Computed values

* uranium copper silicide (UCu2Si2) (space group I4/mmm): HSE06 hybrid DFT magnetic moment per atom 0.55 μB/atom [experiment: saturation moment per atom = 0.31 μB (single crystal, 4.2 K, magnetisation)]
* Fe3Ni (space group Pm-3n): r2SCAN meta-GGA magnetic moment per atom 2.29 μB/atom